First-principles data

Compound & Space group & System & Theory & Remark & Result & measured \\
\hline
wurtzite CdSe & - & - & PET-OMAD-S (machine-learned potential) & - & compression modulus 51 GPa & bulk modulus = 53 GPa (wurtzite) \\
Co$_3$GaMo$_2$ & P6$_3$/mmc & - & r²SCAN & - & ε′(633 nm) 1.1; absorptive part ε$_2$ of the complex permittivity for 633 nm light 30 & - \\
Co$_3$P & Pnma & - & r²SCAN & - & volumetric mass density 7.99 g/cm³; signed distance to the hull of all other phases (positive above) 166 meV per atom; crystal binding energy relative to isolated atoms 4.57 eV atom⁻¹; N(E$_F$) 0.76 per eV per atom & - \\
Ba$_3$In$_2$Sn$_2$ & Immm & - & r²SCAN & - & stiffness coefficient c$_{11}$ 72.8 GPa; stiffness coefficient c$_{12}$ 15.0 GPa; stiffness coefficient c$_{13}$ 17.7 GPa; stiffness coefficient c$_{22}$ 50.5 GPa; stiffness coefficient c$_{23}$ 17.4 GPa; stiffness coefficient c$_{33}$ 63.5 GPa & - \\
NiRuSn$_2$Ta$_2$ & I$\bar{4}$2d & holes in the valence band & r²SCAN+SOC & The undoped crystal's own electrons and holes change the coefficient by 10 μV/K or more up to 10¹⁹ per cm³ at 600 K and up to 10²⁰ at 900 K, and the second set's often at heavier doping and lower temperature too. Those values, of which some even have their sign reversed, hang on the gap, and on giving electrons and holes the same relaxation time. HSE06 gives these bands a gap of 0.64 eV & maximum S²σ/τ at 300 K for abs(S) ≥ 100 μV/K 2.9 ×10¹⁰ W/(m K² s) & - \\
Cu$_3$OPSe$_3$ & Cm & Cr$_\text{Cu}$ defect, 4b position, fractional coordinates 0.17, 0.28, 0.59 & r²SCAN with HSE06 band edges & - & ZPL (e⁻ capture at q = +1) 0.66 eV; reorganisation energy λ for electron capture by a centre of charge +1 0.17 eV; average phonon energy for electron capture in charge state +1 43 meV; classical nonradiative multiphonon (NMP) barrier for electron capture in charge state +1 0.36 eV; PL band maximum ħω_max for radiative capture of a CBM electron in charge state +1 0.49 eV; photoluminescence linewidth at 300 K for recombination of a conduction-band electron with the defect in charge state +1 0.24 eV & - \\
Al$_2$S$_2$Se$_2$Zn & C2 & (1 1 $\bar{1}$) face & r²SCAN+rVV10 & may be polar & surface formation energy 0.72 J/m^2 & - \\
CaF$_4$Sr & R$\bar{3}$m & - & r²SCAN & - & frequency of the highest phonon mode 443 cm⁻¹; zone-center wavenumber ν$_{LO}$ of the highest longitudinal mode 443 cm⁻¹; ⟨ω$_{ph}$⟩ 235 cm⁻¹; T$_D$ derived from the average phonon frequency 451 K; largest frequency gap in the phonon band structure 0 cm⁻¹; ZPVE 43.7 meV per atom & Ca0.5Sr0.5F2 (alloy, Fm-3m): Debye temperature = 346 K (diffraction, X-ray Debye-Waller factor) \\
CaMnO$_7$P$_2$ & P$\bar{1}$ & - & r²SCAN+U & - & Néel point 6.3 K; T$_{MFA}$ 9.4 K; Weiss temperature -3.5 K; magnon energy bandwidth 1.3 meV; spin-wave velocity v$_{sw}$ (maximum) 0.44 km/s; velocity of the slowest spin waves 0.22 km/s & - \\
Ca$_3$O$_{12}$SrTi$_4$ & Pm & - & r²SCAN & - & ΔE$_f$ -3.44 eV atom⁻¹ & - \\
Ba7Ca2Mn5O20 & R-3m & - & HSE & - & maximum absolute site-projected moment within Mn spheres 2.59 μB & - \\
AsBa$_4$LaS$_{16}$Sr$_{12}$ & P$\bar{1}$ & - & r²SCAN+rVV10 & - & compression modulus 53 GPa & - \\